compound; space group; case; theory; result; experimental value
pyrite-type RhSe2; Pa-3; -; PET-OMAD-S (machine-learned potential); "lowest optical phonon frequency at Γ (imaginary shown as negative) 84.50 1/cm; mean linear expansion coefficient α at room temperature 10.15 ppm/K; Gruneisen gamma at room temperature 1.736; isobaric heat capacity at room temperature 72.15 J/(mol K); S at 298.15 K 101.25 J/(mol K)"; -
Heusler LiPd2Ge; -; -; GGA-PBEsol; "lowest optical phonon frequency at Γ (imaginary shown as negative) 131.1 1/cm; mean linear expansion coefficient α at room temperature 15.23 ppm/K; Gruneisen gamma at room temperature 2.282; isobaric heat capacity at room temperature 94.92 J/(mol K); S at 298.15 K 132.76 J/(mol K)"; -
Al2NP; P3m1; -; PET-OMAD-S (machine-learned potential); "lowest optical phonon frequency at Γ (imaginary shown as negative) 144.8 1/cm; mean linear expansion coefficient α at room temperature 4.936 ppm/K; in-plane (⊥ c) coefficient of linear thermal expansion at room temperature 10.37 ppm/K; αc at room temperature -5.926 ppm/K; Gruneisen gamma at room temperature 0.777; isobaric heat capacity at room temperature 76.60 J/(mol K)"; -
AlBAs2; R3m; -; GGA-PBEsol; "lowest optical phonon frequency at Γ (imaginary shown as negative) 85.12 1/cm; mean linear expansion coefficient α at room temperature 5.214 ppm/K; in-plane (⊥ c) coefficient of linear thermal expansion at room temperature 6.225 ppm/K; αc at room temperature 3.194 ppm/K; Gruneisen gamma at room temperature 0.747; isobaric heat capacity at room temperature 82.08 J/(mol K)"; -
trigonal Ga3NP2; P3m1; -; PET-OMAD-S (machine-learned potential); "lowest optical phonon frequency at Γ (imaginary shown as negative) 67.14 1/cm; mean linear expansion coefficient α at room temperature 6.839 ppm/K; in-plane (⊥ c) coefficient of linear thermal expansion at room temperature 8.743 ppm/K; αc at room temperature 3.030 ppm/K; Gruneisen gamma at room temperature 0.952; isobaric heat capacity at room temperature 127.80 J/(mol K)"; -
C15 ScAl2; Fd-3m; -; GGA-PBEsol; "lowest optical phonon frequency at Γ (imaginary shown as negative) 159.6 1/cm; mean linear expansion coefficient α at room temperature 11.61 ppm/K; Gruneisen gamma at room temperature 1.525; isobaric heat capacity at room temperature 69.15 J/(mol K); S at 298.15 K 75.51 J/(mol K)"; -
Heusler TiCu2Al; -; -; GGA-PBEsol; "lowest optical phonon frequency at Γ (imaginary shown as negative) 146.0 1/cm; mean linear expansion coefficient α at room temperature 11.46 ppm/K; Gruneisen gamma at room temperature 1.751; isobaric heat capacity at room temperature 94.56 J/(mol K); S at 298.15 K 121.32 J/(mol K)"; -
cubic LaH2; -; -; GGA-PBEsol; "lowest optical phonon frequency at Γ (imaginary shown as negative) 840.3 1/cm; mean linear expansion coefficient α at room temperature 5.333 ppm/K; Gruneisen gamma at room temperature 0.741; isobaric heat capacity at room temperature 38.22 J/(mol K); S at 298.15 K 47.73 J/(mol K)"; linear thermal expansion coefficient 10.6 10⁻⁶/K (300 to 923 K), standard entropy 51.7 J/(mol K) (cubic, 298 K)
tetragonal Ta2Co; I4/mcm; -; PET-OMAD-S (machine-learned potential); "lowest optical phonon frequency at Γ (imaginary shown as negative) 96.07 1/cm; mean linear expansion coefficient α at room temperature 7.929 ppm/K; Gruneisen gamma at room temperature 1.875; isobaric heat capacity at room temperature 72.36 J/(mol K); S at 298.15 K 107.76 J/(mol K)"; -
cubic CaCl2; Fm-3m; -; PET-OMAD-S (machine-learned potential); "lowest optical phonon frequency at Γ (imaginary shown as negative) 158.1 1/cm; mean linear expansion coefficient α at room temperature 27.25 ppm/K; Gruneisen gamma at room temperature 2.123; isobaric heat capacity at room temperature 75.15 J/(mol K); S at 298.15 K 107.46 J/(mol K)"; CaCl2 (Pnnm): linear thermal expansion coefficient 22.3 10⁻⁶/K (300 to 463 K), heat capacity 72.59 J/(mol K), standard entropy 108.4 J/(mol K) (298 K)
Heusler YCu2In; -; -; GGA-PBEsol; "lowest optical phonon frequency at Γ (imaginary shown as negative) 107.7 1/cm; mean linear expansion coefficient α at room temperature 15.74 ppm/K; Gruneisen gamma at room temperature 1.986; isobaric heat capacity at room temperature 100.20 J/(mol K); S at 298.15 K 160.36 J/(mol K)"; -
tetragonal GaAlP2; P-4m2; -; GGA-PBEsol; "lowest optical phonon frequency at Γ (imaginary shown as negative) 116.9 1/cm; mean linear expansion coefficient α at room temperature 3.777 ppm/K; Gruneisen gamma at room temperature 0.559; isobaric heat capacity at room temperature 85.08 J/(mol K); S at 298.15 K 95.48 J/(mol K)"; -
cubic NbRu2Al; Fm-3m; 12 GPa; PET-OMAD-S (machine-learned potential); "lowest optical phonon frequency at Γ (imaginary shown as negative) 229.0 1/cm; mean linear expansion coefficient α at room temperature 5.361 ppm/K; Gruneisen gamma at room temperature 1.693; isobaric heat capacity at room temperature 89.36 J/(mol K); S at 298.15 K 95.08 J/(mol K)"; -
fluorite-type AuAl2; -; -; PET-OMAD-S (machine-learned potential); "lowest optical phonon frequency at Γ (imaginary shown as negative) 221.4 1/cm; mean linear expansion coefficient α at room temperature 11.57 ppm/K; Gruneisen gamma at room temperature 1.677; isobaric heat capacity at room temperature 69.78 J/(mol K); S at 298.15 K 91.17 J/(mol K)"; -
hexagonal Y2O3; P-3m1; -; GGA-PBEsol; "lowest optical phonon frequency at Γ (imaginary shown as negative) 140.1 1/cm; mean linear expansion coefficient α at room temperature 10.89 ppm/K; in-plane (⊥ c) coefficient of linear thermal expansion at room temperature 9.392 ppm/K; αc at room temperature 13.89 ppm/K; Gruneisen gamma at room temperature 1.891; isobaric heat capacity at room temperature 102.95 J/(mol K)"; "Y2O3 (C-type rare earth, Ia-3): linear thermal expansion coefficient 8.1 10⁻⁶/K (298 to 933 K, approximate, common value for several rare-earth oxides); Y2O3 (Ia-3): linear thermal expansion coefficient 6.9 10⁻⁶/K (273 to 500 K), linear thermal expansion coefficient 8.1 10⁻⁶/K (polycrystal, 298 to 1273 K, interferometric dilatometry); Y2O3 (bcc, Ia-3): Grüneisen parameter 1.09 (high-temperature limit, thermal expansion data); Y2O3 (bixbyite, Ia-3): heat capacity 102 J/(mol K) (300 K)"
hexagonal NbAs; P-6m2; -; PET-OMAD-S (machine-learned potential); "lowest optical phonon frequency at Γ (imaginary shown as negative) 261.2 1/cm; mean linear expansion coefficient α at room temperature 8.625 ppm/K; Gruneisen gamma at room temperature 1.677; isobaric heat capacity at room temperature 46.64 J/(mol K); S at 298.15 K 56.82 J/(mol K)"; NbAs (Weyl semimetal phase, I41md): heat capacity 46.08 J/(mol K) (single crystal, 300 K, thermal relaxation calorimetry)
rutile SnO2; -; starting from orthorhombic Pnnm; PET-OMAD-S (machine-learned potential); "lowest optical phonon frequency at Γ (imaginary shown as negative) 49.03 1/cm; mean linear expansion coefficient α at room temperature 3.764 ppm/K; in-plane (⊥ c) coefficient of linear thermal expansion at room temperature 4.376 ppm/K; αc at room temperature 2.541 ppm/K; Gruneisen gamma at room temperature 0.782; isobaric heat capacity at room temperature 56.85 J/(mol K)"; linear thermal expansion coefficient 4.19 10⁻⁶/K (tetragonal, 298 to 1273 K), linear thermal expansion coefficient 4.3 10⁻⁶/K (in the basal plane, 300 to 680 K), linear thermal expansion coefficient 3.7 10⁻⁶/K (rutile, along c), Grüneisen parameter 0.88, heat capacity 52.59 J/(mol K) (298.15 K, evaluated compilation)
VZn3; Pm-3m; at 2 GPa; GGA-PBEsol; "lowest optical phonon frequency at Γ (imaginary shown as negative) 166.2 1/cm; mean linear expansion coefficient α at room temperature 11.57 ppm/K; Gruneisen gamma at room temperature 1.684; isobaric heat capacity at room temperature 95.96 J/(mol K); S at 298.15 K 120.68 J/(mol K)"; -
wurtzite ZnSe; P63mc; -; GGA-PBEsol; "lowest optical phonon frequency at Γ (imaginary shown as negative) 53.27 1/cm; mean linear expansion coefficient α at room temperature 7.143 ppm/K; in-plane (⊥ c) coefficient of linear thermal expansion at room temperature 7.374 ppm/K; αc at room temperature 6.680 ppm/K; Gruneisen gamma at room temperature 0.794; isobaric heat capacity at room temperature 47.54 J/(mol K)"; "ZnSe (F-43m): linear thermal expansion coefficient 7.8 10⁻⁶/K (polycrystal, CVD), Grüneisen parameter 0.75 (high-temperature value, thermal expansion), heat capacity 49 J/(mol K) (300 K); ZnSe (zincblende, F-43m): linear thermal expansion coefficient 7.6 10⁻⁶/K, linear thermal expansion coefficient 7.7 10⁻⁶/K (300 K)"
tetragonal Ga2AlAs2Sb; I-4m2; -; PET-OMAD-S (machine-learned potential); "lowest optical phonon frequency at Γ (imaginary shown as negative) 60.31 1/cm; mean linear expansion coefficient α at room temperature 5.934 ppm/K; Gruneisen gamma at room temperature 0.659; isobaric heat capacity at room temperature 139.44 J/(mol K); S at 298.15 K 202.02 J/(mol K)"; -
LiRhAl2; Fm-3m; -; GGA-PBEsol; "lowest optical phonon frequency at Γ (imaginary shown as negative) 215.5 1/cm; mean linear expansion coefficient α at room temperature 11.52 ppm/K; Gruneisen gamma at room temperature 1.658; isobaric heat capacity at room temperature 87.96 J/(mol K); S at 298.15 K 94.68 J/(mol K)"; -
cubic LiRuAl2; Fm-3m; -; GGA-PBEsol; "lowest optical phonon frequency at Γ (imaginary shown as negative) 231.0 1/cm; mean linear expansion coefficient α at room temperature 10.41 ppm/K; Gruneisen gamma at room temperature 1.537; isobaric heat capacity at room temperature 87.28 J/(mol K); S at 298.15 K 92.92 J/(mol K)"; -
chalcopyrite CuGaTe2; -; -; GGA-PBEsol; "lowest optical phonon frequency at Γ (imaginary shown as negative) 55.04 1/cm; mean linear expansion coefficient α at room temperature 8.190 ppm/K; Gruneisen gamma at room temperature 0.926; isobaric heat capacity at room temperature 96.52 J/(mol K); S at 298.15 K 161.08 J/(mol K)"; linear thermal expansion coefficient 6.9 10⁻⁶/K
rhombohedral NaYSe2; R-3m; -; GGA-PBEsol; "lowest optical phonon frequency at Γ (imaginary shown as negative) 122.0 1/cm; mean linear expansion coefficient α at room temperature 18.48 ppm/K; in-plane (⊥ c) coefficient of linear thermal expansion at room temperature 13.69 ppm/K; αc at room temperature 28.07 ppm/K; Gruneisen gamma at room temperature 1.405; isobaric heat capacity at room temperature 98.24 J/(mol K)"; -
rhombohedral RbTlO2; R-3m; -; GGA-PBEsol; "lowest optical phonon frequency at Γ (imaginary shown as negative) 71.31 1/cm; mean linear expansion coefficient α at room temperature 15.46 ppm/K; in-plane (⊥ c) coefficient of linear thermal expansion at room temperature 13.73 ppm/K; αc at room temperature 18.93 ppm/K; Gruneisen gamma at room temperature 1.662; isobaric heat capacity at room temperature 92.00 J/(mol K)"; -
rhombohedral CdHgS2; R3m; -; GGA-PBEsol; "lowest optical phonon frequency at Γ (imaginary shown as negative) 30.36 1/cm; Gruneisen gamma at room temperature 0.419; isobaric heat capacity at room temperature 93.40 J/(mol K); S at 298.15 K 159.16 J/(mol K)"; -
ferroelectric LiNbO3; -; -; PET-OMAD-S (machine-learned potential); "lowest optical phonon frequency at Γ (imaginary shown as negative) 155.0 1/cm; mean linear expansion coefficient α at room temperature 11.02 ppm/K; Gruneisen gamma at room temperature 1.208; isobaric heat capacity at room temperature 97.00 J/(mol K); S at 298.15 K 88.85 J/(mol K)"; linear thermal expansion coefficient 11.1 10⁻⁶/K (polycrystal, 293 K), heat capacity 93 J/(mol K) (hexagonal, single crystal), standard entropy 85.4 J/(mol K) (hexagonal, 298 K)
trigonal InAl2P2N; P3m1; -; PET-OMAD-S (machine-learned potential); "lowest optical phonon frequency at Γ (imaginary shown as negative) 69.06 1/cm; mean linear expansion coefficient α at room temperature 3.869 ppm/K; in-plane (⊥ c) coefficient of linear thermal expansion at room temperature 4.371 ppm/K; αc at room temperature 2.865 ppm/K; Gruneisen gamma at room temperature 0.595; isobaric heat capacity at room temperature 122.04 J/(mol K)"; -
tetragonal TaTiC2; P4/mmm; -; PET-OMAD-S (machine-learned potential); "lowest optical phonon frequency at Γ (imaginary shown as negative) 227.9 1/cm; mean linear expansion coefficient α at room temperature 6.995 ppm/K; in-plane (⊥ c) coefficient of linear thermal expansion at room temperature 7.223 ppm/K; αc at room temperature 6.538 ppm/K; Gruneisen gamma at room temperature 2.005; isobaric heat capacity at room temperature 72.12 J/(mol K)"; -
half-Heusler YNiSb; -; -; PET-OMAD-S (machine-learned potential); "lowest optical phonon frequency at Γ (imaginary shown as negative) 168.1 1/cm; mean linear expansion coefficient α at room temperature 10.64 ppm/K; Gruneisen gamma at room temperature 1.601; isobaric heat capacity at room temperature 72.45 J/(mol K); S at 298.15 K 103.47 J/(mol K)"; -
2H-CuInO2; P63/mmc; -; GGA-PBEsol; "lowest optical phonon frequency at Γ (imaginary shown as negative) 36.38 1/cm; mean linear expansion coefficient α at room temperature 3.860 ppm/K; in-plane (⊥ c) coefficient of linear thermal expansion at room temperature 4.703 ppm/K; Gruneisen gamma at room temperature 0.603; isobaric heat capacity at room temperature 80.84 J/(mol K); S at 298.15 K 98.36 J/(mol K)"; -
tetragonal ScAlN2; P-4m2; -; PET-OMAD-S (machine-learned potential); "lowest optical phonon frequency at Γ (imaginary shown as negative) 267.3 1/cm; mean linear expansion coefficient α at room temperature 3.693 ppm/K; Gruneisen gamma at room temperature 0.787; isobaric heat capacity at room temperature 69.44 J/(mol K); S at 298.15 K 55.44 J/(mol K)"; -